{"compound": "chromium(II) orthosilicate (Cr2SiO4)", "space_group": "Fddd", "method": "r2SCAN+U", "formation energy [eV per atom]": -2.4}
{"compound": "Na4AgF5", "space_group": "Immm", "system": "hydrogen in an interstitial position (H_i), Δμ at the growth limit of lowest defect ΔH_f", "method": "r2SCAN with HSE06 band edges", "energy of formation for net charge +1 with the electron chemical potential at the VBM [eV]": 0.94, "energy of formation for net charge 0 with the electron chemical potential at the VBM [eV]": 3.37, "energy of formation for net charge -1 with the electron chemical potential at the VBM [eV]": 5.47}
{"compound": "D022-MgAl3", "method": "r2SCAN meta-GGA", "wavelength of the reflectance dip [nm]": 700, "reflectivity at the dip wavelength [%]": 74}
{"compound": "NiC4O4·6H2O", "space_group": "P21/c", "method": "r2SCAN+U+rVV10", "electron density-of-states effective mass [m_0]": 3.3, "electron effective density of states (Nc) at 300 K [cm^-3]": 1.5e+20, "separation between the lowest conduction band and the next one of the same spin [eV]": 0.08, "exchange splitting between the conduction band minima of the two spin channels [eV]": 0.01, "effective mass (holes) [m_0]": 3.1, "density-of-states mass m_d* for holes [m_0]": 4.7}
{"compound": "beta-copper hypophosphite", "method": "HSE06 hybrid DFT", "calculated bandgap [eV]": 4.3}
{"compound": "Ni3AgSi6", "space_group": "R-3m", "method": "r2SCAN meta-GGA", "plasma frequency [eV]": 5.10, "rms band velocity at the Fermi level [×10⁵ m/s]": 9.32, "figure of merit ρ_0λ [×10⁻¹⁶ Ω m²]": 17.9, "minimum plasma frequency [eV]": 2.56, "max. plasma freq. [eV]": 5.97, "resistivity scaling figure of merit ρλ for the best axis [×10⁻¹⁶ Ω m²]": 13.1}
{"compound": "TiSn2O4", "space_group": "P42/mbc", "method": "r2SCAN, of the electrons alone, at long wavelengths", "refractive index anisotropy (Δn)": 0.053, "index of refraction (n)": 2.546}
{"compound": "Ba3Au4Bi4", "space_group": "Immm", "method": "r2SCAN+rVV10", "mean net atomic charge of Ba from Bader analysis [e]": 1.33, "mean net atomic charge of Au from Bader analysis [e]": -0.77, "mean net atomic charge of Bi from Bader analysis [e]": -0.23}
{"compound": "distrontium cuprate (Sr2CuO3)", "space_group": "Immm", "system": "(001) face", "method": "r2SCAN+U", "surface energy γ [J/m^2]": 0.7}
{"compound": "YFe2O5", "space_group": "P-1", "method": "r2SCAN+U", "cell volume per atom [Å3/atom]": 12}
{"compound": "Pt2AgZn", "space_group": "Pmmm", "method": "HSEsol+SOC", "calculated bandgap [eV]": 0.0}
{"compound": "ZrTa2N", "space_group": "P4/nmm", "method": "PBEsol with spin–orbit coupling", "electron-phonon interaction constant λ_el-ph": 0.48, "percentage of the electron-phonon coupling constant λ from the three lowest branches [%]": 31, "superconducting T_c [K]": 0.97, "T_c (anisotropic) [K]": 1.2, "critical temperature T_c estimated with McMillan's equation [K]": 1.1, "Allen-Dynes superconducting critical temperature [K]": 1.1}
{"compound": "Y2FeZnC", "space_group": "P4/mmm", "method": "PET-OMat-S (machine-learned potential)", "cell volume per atom [Å3/atom]": 18}
{"compound": "Ti3Ru2Fe", "space_group": "P4/mmm", "system": "external pressure of 6 GPa", "method": "rev-vdW-DF2", "density of states N(E) averaged over approximately E_F ± 0.2 eV [states/eV per atom]": 0.344}
{"compound": "Mn3Pd2", "space_group": "P4/mmm", "method": "DFT (PBEsol)", "remark": "not the ground state; doubtful", "lowest ω_opt(Γ) (< 0 if imaginary) [cm^-1]": 62.19}
{"compound": "Zr2S3", "space_group": "P21/m", "method": "HSE06 hybrid DFT", "calculated bandgap [eV]": 0.0}
{"compound": "Y4Ru2In5", "space_group": "P2/m", "method": "r2SCAN meta-GGA", "absorptive part of the interband relative permittivity at 0.5 eV": 108, "absorptive part of the interband relative permittivity at 0.75 eV": 63, "absorptive part of the interband relative permittivity at 1 eV": 38, "absorptive part of the interband relative permittivity at 1.25 eV": 26, "absorptive part of the interband relative permittivity at 1.5 eV": 22, "absorptive part of the interband relative permittivity at 2 eV": 15}
{"compound": "Zn2Si2AsP3", "space_group": "C2", "system": "T = 600 K", "method": "r2SCAN meta-GGA", "median mean free path Λ of thermal energy carriers [nm]": 190, "median v_g of heat-carrying phonons [km s⁻¹]": 3.5, "τ_median of heat-conducting phonons [ps]": 48}
{"compound": "CsNaZnS2", "space_group": "C2/c", "system": "-3% [100] uniaxial strain", "method": "vdW-DF2", "calculated smallest valence-to-conduction band gap at the same k-point [eV]": 2.473}
{"compound": "CrVMoO6", "space_group": "P42nm", "method": "r2SCAN+U", "G [GPa]": 123, "Young's modulus [GPa]": 316, "Poisson's ratio": 0.29, "theoretical density [g/cc]": 5.27, "bulk modulus B [GPa]": 246, "A_U": 1.2}
{"compound": "AlB2N2P", "space_group": "I-4m2", "method": "vdW-DF3-opt1", "formation energy [eV per atom]": -0.7}
{"compound": "Sr3Ta6Si4O26", "space_group": "P-62m", "system": "Li on Sr's site, in the growth that favours it most", "method": "r2SCAN with HSE06 band edges", "remark": "further charges may be stable", "energy of formation for net charge -1 with the electron chemical potential at the VBM [eV]": 3.07}
{"compound": "Hf2TiTe2", "space_group": "I4/mmm", "method": "r2SCAN+D4", "remark": "the magnetic order is undecided", "maximum local moment m_max [Bohr magnetons]": 1.19, "net magnetization [T]": 0.00, "abs(P(E_F)) [%]": 0.00}
{"compound": "BeO", "space_group": "P42/mnm", "system": "-1.2% biaxial strain in the (100) plane", "expt.": "unstrained BeO (P42/mnm): volume = 6.97 Å³/atom (diffraction)", "method": "PBEsol+D3(BJ)", "cell volume per atom [Å3/atom]": 7}
{"compound": "Dy2O2Te(103) [I4/mmm]/GaAs(110) [F-43m] interface", "method": "r2SCAN+rVV10 with HSE06 band edges", "remark": "4f levels left out", "ΔE_v (Dy2O2Te relative to GaAs) [eV]": -0.122, "ΔE_c (Dy2O2Te relative to GaAs) [eV]": 0.240}
{"compound": "Nd2Cu2O5", "space_group": "Pbam", "system": "T = 300 K", "method": "r2SCAN meta-GGA", "size of cubic forces relative to harmonic forces in per cent for classical thermal motion": 16, "Γ_4ph as a percentage of Γ_total for heat-carrying phonons": 8, "wave-like tunneling share of κ_L in percent": 20}
{"compound": "non-crystalline In2O3-SnO2-ZnO-ZrO2 (molar ratio 19:33.3:23.8:23.8)", "method": "r2SCAN+rVV10", "remark": "a learned potential made the glass; this method failed its lab check; its conductivities tend to be low", "κ_AF(300 K) [W/m-K]": 0.858, "D_th at 300 K [mm²/s]": 0.339}
{"compound": "LiSbS2", "space_group": "C2/c", "system": "negative charge carriers (e⁻)", "method": "r2SCAN with spin–orbit coupling", "remark": "The undoped crystal's own electrons and holes change the coefficient by 10 μV/K or more up to 10¹⁸ per cm³ at 600 K and up to 10¹⁹ at 900 K, and the second set's often at heavier doping and lower temperature too. Those values hang on the gap, and on giving electrons and holes the same relaxation time. r2SCAN usually makes a gap too narrow. HSE06 gives these bands a gap of 0.92 eV", "thermopower at 900 K for a doping level of 1e+18 cm⁻³ [μV/K]": -208, "thermopower at 900 K for a doping level of 1e+19 cm⁻³ [μV/K]": -444, "thermopower at 900 K for a doping level of 1e+20 cm⁻³ [μV/K]": -281, "thermopower at 900 K for a doping level of 1e+21 cm⁻³ [μV/K]": -109}
{"compound": "CdInPSe", "space_group": "R3m", "method": "DFT (PBEsol)", "lowest ω_opt(Γ) (< 0 if imaginary) [cm^-1]": 40.88}
{"compound": "BaCu4Al", "space_group": "Cmmm", "method": "r2SCAN meta-GGA", "formation energy [eV per atom]": 0.0}
{"compound": "Ti2FeAuCo2Al2", "space_group": "P-4m2", "system": "(001) biaxial strain, ε = -1.5%", "method": "SevenNet-l3i5 (machine-learned potential)", "remark": "doubtful: it relaxed to a cell whose proportions differ from the given one's by over 8%", "cell volume per atom [Å3/atom]": 13}
{"compound": "Sr2AgAu", "space_group": "P21/m", "method": "r2SCAN meta-GGA", "stiffness matrix element C46 [GPa]": 0.7}